At the PBEsol level, hexagonal LiO [P6$_{3}$/mmc] (-1.5% [1$\bar{1}$00] uniaxial strain) shows an atomic volume of 7.9 Å^3/atom. In experiments on unstrained LiO (P63/mmc), the volume is 8.37 Å³/atom (diffraction).

At the r2SCAN+rVV10 level, monoclinic Al1 Bi2 Ge5 [Pm] shows a formation energy of 0.05 eV atom⁻¹.

At the PBE0-1/3 level, In2O3 [Pbcn] (+3% biaxial strain in the (010) plane) shows an atomic volume of 12.5 Å^3/atom. When unstrained In2O3 (R-3c) is measured, the volume is 12.61 Å³/atom (diffraction).

At the r2SCAN+rVV10 with HSE06 band edges level, chalcopyrite-type CuPN$_{2}$(110) with a hexagonal Pt$_{2}$Ge(10$\bar{1}$0) overlayer (remark: this method failed a lab check: a barrier's change between two metals on one substrate) shows an n-SBH of 2.12 eV and a p-SBH of 1.17 eV.

At the HSE06, on the structure from r2SCANh, of the electrons alone, at long wavelengths level, triclinic Ge$_{3}$Hf$_{4}$O$_{16}$Rb$_{4}$ [P1] shows a n (HSE06) of 1.562 and an optical birefringence from the HSE06 hybrid functional of 0.009.

According to r2SCAN + SOC, electrons in scheelite-type LuO$_{4}$V [I4$_{1}$/a] has a Seebeck coefficient α for a doping density of 1e+18/cm³ at 900 K of -791 μV/K, a Seebeck coefficient α for a doping density of 1e+19/cm³ at 900 K of -592 μV/K, a Seebeck coefficient α for a doping density of 1e+20/cm³ at 900 K of -396 μV/K and a Seebeck coefficient α for a doping density of 1e+21/cm³ at 900 K of -210 μV/K.

At the r2SCAN with HSE06 band edges level, an Al-on-Mg antisite in CaFe2O4-type Al$_{2}$MgO$_{4}$ shows a charge-state transition level (+/0) referenced to the VBM of 5.83 eV, a charge-state transition level (+/0) under the CBM of 1.30 eV, a charge-state transition level (0/−) referenced to the VBM of 6.28 eV and a charge-state transition level (0/−) under the CBM of 0.86 eV.

At the r²SCAN level, Y2MgAl [Fm-3m] shows an yttrium 4d occupation number per atom of 2.3, an occupied Y 4d band center relative to the Fermi level of -1.50 eV, an aluminum 3p occupation number per atom of 2.7 and an occupied Al 3p band center relative to the Fermi level of -1.80 eV.

At the r2SCAN+rVV10 with HSE06 band edges level, GaSe(0001) [P6$_{3}$/mmc]/monoclinic Te$_{2}$O$_{5}$(001) shows a VBO (GaSe − Te$_{2}$O$_{5}$) of 2.95 eV and a CBO (GaSe − Te$_{2}$O$_{5}$) of 1.41 eV.

At the r2SCAN+rVV10 and r2SCAN level, beta-Cu$_{2}$HgI$_{4}$ (remark: signs depend on the cell's orientation) shows a piezoelectric constant d14 of -20.5 pC/N and a piezoelectric constant d36 of -14.7 pC/N.

According to r2SCAN+U, cubic B$_{7}$ClMn$_{3}$O$_{13}$ boracite has an E$_{hull}$ of 14 meV/atom and a crystallographic density D$_{x}$ of 3.50 g/cm3. When B7ClMn3O13 (chambersite, orthorhombic, Pca21) is measured, the density is 3.49 g/cm³.

According to r2SCAN+rVV10, monoclinic Br$_{6}$PtPu [C2/m] has a conduction-band effective mass of 5.00 mₑ.

According to r²SCAN, hexagonal Ba$_{4}$Ga$_{5}$InSr [P$\bar{6}$m2] has an electronic DOS at the Fermi energy of 0.45 per eV per atom.

According to PET-MAD-S 1.6+D3(BJ) (machine-learned potential), monoclinic S$_{4}$SrY$_{2}$ [P2/m] has a formation energy of -2.53 eV atom⁻¹.

At the r²SCAN level, rhombohedral AgNiO$_{3}$ [R$\bar{3}$] shows a calculated energy band gap of 0.00 eV.

According to r2SCAN+rVV10 with HSE06 band edges, palmierite-type Ba$_{3}$V$_{2}$O$_{8}$(01$\bar{1}$2) with a tetragonal Pd$_{4}$Se(100) overlayer (remark: this method failed a lab check: a barrier's change between two metals on one substrate) has an n-SBH of 1.98 eV and a p-SBH of 3.36 eV.